Simulation summary

crystal; space group; case; theory; remark; result; measured
strontium calcium nickel boride Sr2CaNi7B2; R-3m; -; r²SCAN; -; "mean Bader charge (Sr) 1.18 e; mean Bader charge (Ca) 1.33 e; mean Bader charge (Ni) -0.43 e; mean Bader charge (B) -0.32 e"; -
francium manganese bromide Fr3Mn2Br8; R-3m; -; HSE06; -; computed band gap 0.00 eV; -
Rb2CuTaSe4; Fddd; N on Se's site, in the growth that favours it most; r2SCAN+rVV10 with HSE06 band edges; further charges may be stable; formation energy with Fermi level in mid gap 2.15 eV; -
CrLi4SbPo2O12; P1; -; HSE06; -; sizes of the largest moments within atomic spheres (O) 0.16 μB; -
Mo-Mn-Fe compound MoMnFe; Imma; -; r²SCAN; -; "quadrupole coupling size (Mn) 19.7 MHz; highest NQR line (Mn) 5.47 MHz; field gradient Vzz (Fe) -2.73 ×10²¹ V/m²; field gradient's asymmetry (Fe) 0.47"; -
beta-silicon carbide; -; lithium replacing silicon; DD-RSH-CAM; -; "transition level above valence band (+1/0) 0.55 eV; transition level below conduction band (+1/0) 1.90 eV; transition level above valence band (0/-1) 1.48 eV; transition level below conduction band (0/-1) 0.98 eV; transition level above valence band (-1/-2) 1.94 eV; transition level below conduction band (-1/-2) 0.51 eV"; -
Ca-Ni-Al compound CaNiAl3; P21/m; -; r²SCAN; -; "wavelength (dip in reflectance) 470 nm; reflectance (dip in reflectance) 51 %"; -
FeU2Se5; C2/c; -; r2SCAN shifted to the HSE06 gap; -; "computed onset above band gap 0.10 eV; onset of direct absorption at 10 per μm 1.41 eV; direct absorption at 589 nm 22 per μm; efficiency of an ideal solar cell 0.5 μm thick by direct absorption 30.0 %"; -
AlAg2SbTe4; I-4; -; r2SCAN+rVV10; -; "electron density of states mass 2.0 m_e; effective density of conduction states at 300 K 6.9e+19 per cm³; distance to the next conduction band 0.00 eV; hole mass 0.52 m_e; hole density of states mass 1.3 m_e; effective density of valence states at 300 K 3.6e+19 per cm³"; -
W-Mo-Cr compound WMoCr; P3m1; -; r²SCAN; -; volume 14.4 Å³/atom; -
Ba2CrNbO6; Fm-3m; -; mBEEF; not the ground state; largest spin moment on one atom 2.840 μB; -
strontium indium phosphide Sr3In2P4; Pnnm; (001) slab, 6.4 Å thick layer; r2SCAN+D4; -; surface ionization energy 3.93 eV; -
lithium scandium sulfide LiScS2; R-3m; -; r2SCAN + SOC; -; undoped Seebeck coefficient (900 K) -214 μV/K; -
La-Zn-In compound La5Zn4In; P4/mmm; -; r²SCAN; -; "elastic constant (C11) 68.7 GPa; elastic constant (C12) 39.1 GPa; elastic constant (C13) 40.1 GPa; elastic constant (C33) 67.1 GPa; elastic constant (C44) 34.5 GPa; elastic constant (C66) 36.6 GPa"; -
KCsSb2O4; C2; -; r²SCAN; -; "electron mass (along b) 0.83 m_e; electron mass (at 3° from c) 0.84 m_e; electron mass (at 3° from the normal to the bc plane) 1.3 m_e"; -
AuRb3CsICl2; Pm; -; r²SCAN; doubtful; hole mass (harmonic mean over directions) 2.116 m_e; -
Ac2O5C; Cmcm; -; r²SCAN; -; distance to the next valence band 0.00 eV; -
ScCuOSe (101); P4/nmm; Se termination above CuO, from the bulk band edges; r²SCAN; -; surface ionization energy 5.52 eV; -
Bi2Ge3Se6; R3m; -; HSE06; -; computed band gap 0.00 eV; -
Sr5Ga5Bi; P-6m2; -; r2SCAN+SOC; -; density of states within about 0.4 eV of the Fermi level 0.275 states/eV per atom; -
barium germanide Ba2Ge; Pnma; -; r²SCAN; -; "mean Bader basin volume (Ba) 33.0 Å³; mean Bader basin volume (Ge) 51.0 Å³"; -
IrGa; C2/m; -; r²SCAN; -; volume 14.2 Å³/atom; IrGa (Pm-3m): volume 13.55 Å³/atom (diffraction)
Ba6Er2Ga4O15; P2/c; -; r²SCAN; -; energy of formation -2.91 eV/atom; -
HgNi6O7; P-3m1; (01-13) surface; r2SCAN+U; may be polar; surface energy 1.31 J/m2; -